formula	symmetry	theory	result	expt.
MoVF$_6$	R$\bar{3}$	PBEsol	bulk modulus B 26 GPa	-
RhAgRb$_2$Br$_6$	P$\bar{3}$m1	r2SCAN+rVV10 shifted to the HSE06 gap	RI (long-wavelength limit) 2.01; high-frequency dielectric constant 4.05; refractive index n (λ = 589 nm) 2.15; Δn (long-wavelength limit) 0.007; birefringence at a wavelength of 589 nm 0.032; photon energy at which the direct absorption coefficient reaches 1 μm⁻¹ 2.38 eV	-
Ag$_2$SiTe$_3$	Cmc2$_1$	r2SCAN and r2SCAN+rVV10	refractive index for light polarized along the a axis 3.122; refractive index for polarisation parallel to the b-axis 3.090; refractive index for polarisation parallel to the c-axis 3.350	-
(11$\bar{2}$1)-oriented Be$_3$ZnTe$_4$ surface	P3m1	r2SCAN+rVV10	specific surface energy 0.50 J m⁻²	-
AcGaP$_2$O$_8$	P$\bar{3}$	r2SCAN	E$_f$ -2.81 eV atom⁻¹	-
CeLaGeCl$_2$	P3m1	r2SCAN+rVV10	ab-plane effective electron mass 0.39 mₑ; electron mass parallel to the c-axis 0.69 mₑ	-
Al$_2$CaSi$_2$	P$\bar{3}$m1	r2SCAN	atomic volume 21.1 Å^3/atom	volume 21.11 Å³/atom (diffraction)
Sn$_3$Ca$_2$O$_8$	C2/m	r2SCAN	axial strain ε$_a$ (%) at a volume strain of 1% 0.43; relative change in lattice constant b (%) for a volume expansion of 1% 0.26; percentage lattice strain Δc/c at 1% volume dilatation 0.26	-